First-principles data

crystal  symmetry  system  functional  remark  calculated energy gap [eV]  experiment
In<sub>2</sub>Al<sub>4</sub>As<sub>5</sub>Bi  #156  under biaxial strain of -2.25% in the (0001) plane, other dimensions fixed  DFT-HSE06  -  0.58  -
InB<sub>3</sub>Sb<sub>2</sub>As<sub>2</sub>  #38  -  HSE12s  -  0.00  -
Sc<sub>4</sub>GeN<sub>2</sub>S  #187  -  DFT-HSE06  -  0.00  -
PbSe (lead monoselenide)  #63  -  DFT-HSE06  -  1.33  PbSe (NaCl type, Fm-3m): band gap 0.26 eV (at L)
SnIn<sub>2</sub>Ag<sub>2</sub>S<sub>6</sub>  #12  -  DFT-HSE06  -  1.58  -
SnCd<sub>2</sub>Cs<sub>2</sub>Te<sub>4</sub>  #12  -  DFT-HSE06  -  1.48  -
GaY<sub>6</sub>Se<sub>2</sub>S<sub>3</sub>  #12  -  DFT-r2SCAN  -  0.00  -
BiPb<sub>2</sub>Zn<sub>2</sub>AsSb<sub>2</sub>  #1  -  DFT-HSE06  -  0.00  -
GeS  P21/m  -  DFT-HSE06  -  0.79  GeS (B16, Pnma): band gap 1.77 eV
Al2S2BrI  Pmm2  -  SG4  -  1.72  -
orthorhombic dibismuth triselenide  #62  -  WC  -  0.95  Bi2Se3 (tetradymite, R-3m): band gap 0.27 eV (298 K)
chalcopyrite BeGeP<sub>2</sub>  -  -  DFT-HSE06  -  1.60  -
KH<sub>3</sub>F<sub>4</sub>  #167  -  DFT-HSE06  -  9.99  -
Ca<sub>3</sub>UO<sub>6</sub> (tricalcium uranate)  #148  -  DFT-HSE06  -  4.16  -
PtLa<sub>2</sub>Ge<sub>3</sub>  #69  -  DFT-r2SCAN  -  0.00  -
Zn<sub>2</sub>Ni<sub>4</sub>Sc<sub>3</sub>  #12  -  DFT-r2SCAN  -  0.00  -
Al<sub>2</sub>AuNb  #123  under biaxial strain of +1% in the (100) plane  DFT-r2SCAN  -  0.00  -
KSrLaCl6  P-31c  -  DFT-HSE06  -  6.56  -
KTlB2Br8  R-3  -  r2SCAN+rVV10  -  4.89  -
ZnBaSb<sub>2</sub>  #62  -  DFT-HSE06  -  0.00  -
monoclinic zinc metasilicate pyroxene  -  -  DD-r2SCANH with spin-orbit coupling  -  7.43  -
C<sub>14</sub>H<sub>14</sub>F<sub>3</sub>NO<sub>3</sub>  #2  -  DFT-HSE06  -  2.84  -
AuInTe  P3m1  -  r2SCAN+rVV10  -  0.00  -
orthorhombic copper metagermanate  -  under biaxial strain of -0.5% in the (001) plane  HSE03  not the ground state  3.10  unstrained CuGeO3 (orthorhombic chain germanate, Pmma): band gap 3.5 eV (optical absorption)
Ca<sub>3</sub>SSe<sub>2</sub>  #164  under 0.5 GPa  DFT-HSE06  -  3.05  -
Ag<sub>8</sub>Si  #139  -  DFT-r2SCAN  -  0.00  -
Li4MnWO6  C2  -  DFT-HSE06  -  2.66  -
C<sub>11</sub>H<sub>18</sub>O<sub>3</sub>S<sub>2</sub>  #4  -  DFT-HSE06  -  5.12  -
Nb<sub>3</sub>TaN<sub>4</sub>  #8  -  optB88-vdW  -  0.39  -
Co<sub>2</sub>Rb<sub>4</sub>S<sub>5</sub>  #2  -  r2SCAN+rVV10  -  0.36  -
Ca<sub>5</sub>Ge<sub>2</sub>N<sub>6</sub>  #15  -  DFT-HSE06  -  3.24  -
Al<sub>3</sub>PO<sub>7</sub>  #160  -  DFT-HSE06  -  7.42  -